Computed values

formula	symmetry	case	functional	computed band gap [eV]	expt.
intermetallic FeIr3	No. 139	-	HSE03	0.00	-
intermetallic WCo5	No. 189	constrained to the CuCo5 lattice	PBEsol+DMFT	0.00	-
intermetallic Ti3Pt5 (110)	No. 123	t_film = 4.7 Å	HSE06	0.00	-
Sn2PbP2Se6	No. 147	-	PBE0	1.39	-
YPt5As	P4/mmm	-	r2SCAN	0.00	-
intermetallic ZrRh4Ga3	No. 166	(0001)-plane biaxial strain: -1%	r2SCAN	0.00	-
intermetallic MgRhZn	No. 38	(100)-plane biaxial strain: +2%	rev-vdW-DF2	0.00	-
α-tricadmium diarsenide	No. 142	-	LAK	0.00	optical gap = 0.08 eV (5 K, infrared reflectivity)
Cs4TeO5	No. 79	-	HSE06	3.62	-
Li2Au2SeS	C2/m	-0.5% biaxial strain in the (010) plane	PBE0	2.51	-
C7H6N4Te3	No. 2	-	HSE06+D3	1.80	-
ordered Sr0.5Ca1.5N2H	No. 1	-	HSE06	0.00	-
Cs2Tl2PtSn2Te9	No. 69	-	HSE06	0.65	-
lithium yttrium arsenide (Li3YAs2)	No. 164	(11-20)-oriented surface, t_film = 12.6 Å	HSEsol	1.15	-
zinc iron tantalum oxide (Zn2FeTaO6)	No. 11	-	HSE06	3.75	-
cadmium zirconium nitride (Cd2ZrN2)	No. 164	-	HISS	0.00	-